Calculated properties

## WV2Re2Al [Imm2], 1 + 1 superlattice
AM05 results
density of states within about 0.4 eV of the Fermi level: 0.646 states/eV per atom

## BaCu2V2O8 [I-42d]
DFT-r2SCAN results
net moment: 0.0 μB per atom

## Rb2NaCaCl5 [Cmcm]
r2SCAN+rVV10 results
energy of formation: -2.4 eV per atom

## Rb2AcUTe4 [P2/m]
r2SCAN+rVV10 results
electrons per atom (filled shells, U 5f): 3.2
band centre from the valence band top (filled shells, U 5f): -0.22 eV
electrons per atom (filled shells, Te 5s): 1.7
band centre from the valence band top (filled shells, Te 5s): -10.97 eV
electrons per atom (filled shells, Te 5p): 4.7
band centre from the valence band top (filled shells, Te 5p): -2.62 eV

## Fm-3m PbS(100) on I4/mmm K2UO4(001)
r2SCAN+rVV10 results
work of separation: 0.534 J/m²
shortest distance across: 2.90 Å
interface dipole: 1.58 eV

## CsCoCl3 [P63/mmc], at 300 K
r2SCAN+U+rVV10 results
median speed (heat carriers along the best direction): 2.3 km/s
median lifetime (heat carriers along the best direction): 3.0 ps

## Zn4P6ON12 [I-43m], N on the O site (N(O)), in equilibrium with the phases into which the crystal would decompose
r2SCAN with HSE06 band edges results
remark: further charges may be stable
formation energy with Fermi level at valence band top (charge 0): 2.08 eV
formation energy with Fermi level at valence band top (charge -1): 3.07 eV

## FeRh3Al4 (1 0 4) [P4/mmm]
DFT-r2SCAN results
surface energy: 2.1 J/m²

## Li6Nb2O7 (0 0 1) [P-1], top layer Li, then O
DFT-r2SCAN results
remark: The ionisation energy lies outside the usual range, so it may be wrong
tensile surface stress averaged over directions: 0.5 N/m

## FeNi4Pt4 [I4/mmm]
DFT-r2SCAN results
remark: metallic, and in good metals electrons carry most of the heat
bulk over shear modulus: 2.62
longitudinal sound speed: 4.78 km/s
transverse sound speed: 2.41 km/s
mean sound speed: 2.70 km/s
Debye temperature: 341 K
minimum lattice thermal conductivity: 0.96 W/(m K)

## La4SnBi2Se [P2/m]
r2SCAN+rVV10 results
unscreened plasma energy of free electrons: 1.49 eV
least unscreened plasma energy over polarisations: 1.39 eV
lowest plasmon: 11.89 eV
sunlight absorbed by an opaque piece: 62 %
daylight through a 10 nm film: 42 %
width of hyperbolic range: 0.00 eV

## Sr2CuO2Cl2 [I4/mmm]
DFT-r2SCAN results
volume: 18 Å³ per atom
measured: volume 17.63 Å³/atom (diffraction)

## 2D heterostructure ScOBr/MoxW1−xSe2 (x = 0.25)
HSE06 with r2SCAN's spin-orbit shift results
computed lower sheet's gap: 1.74 eV
computed upper sheet's gap: 4.83 eV

## LiNbOsSn [F-43m]
optB88-vdW results
hole mass (harmonic mean over directions): 0.500 m_e
shear modulus (Hill average): 71.46 GPa
Young's modulus (Hill average): 187.7 GPa
elastic constant C11: 230.8 GPa
elastic constant C12: 136.3 GPa

## Bi2CoTiO6 [R3]
r2SCAN+U results
distance to the next valence band of its spin: 0.10 eV

## La3Zn3In2 [Cmcm]
DFT-r2SCAN results
computed band gap: 0.0 eV

## Ba3Ge2 [P4/mbm]
DFT-r2SCAN results
cohesive energy: 3.36 eV/atom
density: 5.00 g/cm³

## BeGeN2 [I-42d]
DFT-r2SCAN results
shear modulus: 155 GPa
Young's modulus: 373 GPa
Poisson ratio: 0.20
density: 4.95 g/cm³
hydrostatic bulk modulus: 209 GPa
universal anisotropy index: 0.63

## Sr2Pt9Al16 [Immm]
DFT-r2SCAN results
electrons per atom (filled shells, Pt 5d): 9.1
band centre from the Fermi level (filled shells, Pt 5d): -4.34 eV
electrons per atom (filled shells, Al 3p): 2.2
band centre from the Fermi level (filled shells, Al 3p): -4.01 eV

## ordered BeSe0.5S0.5 [Pmn21]
derived from a search for surface states (r2SCAN) results
remark: may differ on a face or cut of like energy
share of the crystal's semilocal gap that the face keeps: 94 %

## TaNbMo6 [P4/mmm], -1% biaxial strain in the (100) plane
DFT-PBEsol results
volume: 16 Å³ per atom

## a-SiSbTeSe (atomic ratio Si:Sb:Te:Se = 10:14:61:15)
r2SCAN+rVV10 results
remark: a learned potential made the glass; this method failed its lab check; its conductivities tend to be low
Allen-Feldman thermal conductivity (100 K): 0.125 W/(m K)
Allen-Feldman thermal conductivity (150 K): 0.129 W/(m K)
Allen-Feldman thermal conductivity (200 K): 0.131 W/(m K)
Allen-Feldman thermal conductivity (250 K): 0.131 W/(m K)
Allen-Feldman thermal conductivity (400 K): 0.132 W/(m K)
Allen-Feldman thermal conductivity (500 K): 0.132 W/(m K)

## Pd4Zn3Si [I4/mmm]
DFT-r2SCAN results
remark: metallic, and in good metals electrons carry most of the heat
bulk over shear modulus: 5.32
longitudinal sound speed: 4.60 km/s
transverse sound speed: 1.78 km/s
mean sound speed: 2.02 km/s
Debye temperature: 251 K
minimum lattice thermal conductivity: 0.79 W/(m K)

## HfNbAl4 [F-43m]
DFT-r2SCAN results
computed band gap with spin-orbit coupling: 0.00 eV

## K3CaHP2O8 (1 1 -1) [C2/m], top layer a half layer of K, then O
DFT-r2SCAN results
filled surface states above valence top: 0.23 eV
tensile surface stress averaged over directions: 0.2 N/m

## Mn5(HAsO4)2(AsO4)2·10H2O [P-1]
r2SCAN+U results
volume: 10 Å³ per atom
measured: volume 9.83 Å³/atom (diffraction)

## amorphous Hf79Y21 oxynitride with 8% N
r2SCAN+rVV10 results
remark: a learned potential made the glass; this method failed its lab check; its conductivities tend to be low
Allen-Feldman thermal conductivity (600 K): 0.991 W/(m K)

## FeOCl-type ZrNCl, isolated sheet, 1 layer
r2SCAN+rVV10 results
surface ionization energy: 6.8 eV

## Na4Y3CrS8 [R-3m]
DFT-r2SCAN results
hole mass (in the ab plane): 0.92 m_e
hole mass (along c): 5.4 m_e

## ordered Al2CSe0.5S0.5 [I-4], S vacancy (V(S))
r2SCAN with HSE06 band edges results
remark: further charges may be stable
unpaired electrons (charge +2): 0.00
unpaired electrons (charge +1): 1
unpaired electrons (charge 0): 0.00

## ordered Cd0.8Hg0.2Se0.2Te0.8 (0 1 0) [Cm], 9.1 Å film
DFT (LDA) results
surface ionization energy: 5.5 eV

## YScO3 [Ibca], Cl replacing O (Cl(O)), site 16f at 0.12 0.11 0.16, in the growth that favours it most
r2SCAN with HSE06 band edges results
formation energy with Fermi level in mid gap: 0.01 eV